{"formula": "triclinic FeMgP₂O₇", "sg": "P1̄", "xc": "r²SCAN+U", "V/N [A^3/atom]": 12}
{"formula": "YC", "sg": "Cmc21", "xc": "r²SCAN+rVV10", "V/N [A^3/atom]": 17}
{"formula": "monoclinic Co₇Te₄O₁₂Br₆", "sg": "C2/c", "xc": "r²SCAN+U", "V/N [A^3/atom]": 19}
{"formula": "CaAuZn5", "sg": "Pnma", "xc": "r2SCAN meta-GGA", "V/N [A^3/atom]": 16}
{"formula": "hexagonal Ga₄Co₂Hf₃", "sg": "P6̄", "xc": "r2SCAN meta-GGA", "V/N [A^3/atom]": 16}
{"formula": "monoclinic Nd₁₂C₆I₁₇", "sg": "C2/c", "xc": "r²SCAN+rVV10", "V/N [A^3/atom]": 33}
{"formula": "VZnBr4", "sg": "C2/m", "xc": "HSE06+D3(BJ)", "remark": "not the ground state", "V/N [A^3/atom]": 24}
{"formula": "RbCuSe", "sg": "P63/mmc", "xc": "DFT-LDA", "V/N [A^3/atom]": 24}
{"formula": "orthorhombic Ge₂BF₇", "sg": "Pnma", "xc": "r²SCAN+rVV10", "V/N [A^3/atom]": 13}
{"formula": "hexagonal AuScO₂", "sg": "P6₃/mmc", "xc": "DFT-LDA", "V/N [A^3/atom]": 13}
{"formula": "monoclinic TiRbCsS₃", "sg": "C2/m", "xc": "r²SCAN+rVV10", "V/N [A^3/atom]": 32}
{"formula": "hexagonal Au₃LiNa₂", "sg": "P6₃/mmc", "xc": "r2SCAN meta-GGA", "V/N [A^3/atom]": 19}
{"formula": "hexagonal GdHICl", "sg": "P6₃mc", "xc": "r²SCAN+rVV10", "V/N [A^3/atom]": 23}
{"formula": "monoclinic Cu₂LiRb₃Br₈", "sg": "C2/m", "xc": "r²SCAN+U+rVV10", "V/N [A^3/atom]": 31}
{"formula": "hexagonal SnGaMo₄C₂", "sg": "P6̄m2", "xc": "r2SCAN meta-GGA", "V/N [A^3/atom]": 14}
{"formula": "monoclinic CuAg", "sg": "P2₁/m", "xc": "PET-OMat-S (machine-learned potential)", "V/N [A^3/atom]": 15}
{"formula": "NbCuNi", "sg": "Pma2", "case": "2 + 2 superlattice", "xc": "r2SCAN meta-GGA", "V/N [A^3/atom]": 13}
{"formula": "hexagonal Cu₁₁NiCa₁₂As₁₂", "sg": "P6̄2m", "xc": "HSE06 hybrid DFT", "V/N [A^3/atom]": 20}
{"formula": "monoclinic Ca₂BaO₃", "sg": "C2/m", "xc": "r2SCAN meta-GGA", "V/N [A^3/atom]": 16}
{"formula": "Na2LiGdBr6", "sg": "R3", "xc": "r²SCAN+rVV10", "V/N [A^3/atom]": 29}
{"formula": "tetragonal Ru₆WNbSi₄", "sg": "I4/mmm", "case": "uniaxial [001] strain of +0.5%", "xc": "DFT (PBEsol)", "V/N [A^3/atom]": 13}
{"formula": "orthorhombic Cl", "sg": "Cmce", "case": "uniaxial [100] strain of +0.75%", "lab value": "unstrained Cl (Cmce): volume 28.86 Å³/atom (113 K, diffraction)", "xc": "r²SCAN+D3(BJ)", "V/N [A^3/atom]": 26}
{"formula": "Rb3Sc2CrTe6", "sg": "C2/m", "xc": "r²SCAN+rVV10", "V/N [A^3/atom]": 33}
{"formula": "tetragonal NbMnSr₂O₆", "sg": "I4/m", "xc": "MACE-MPA-0 (machine-learned potential)", "V/N [A^3/atom]": 13}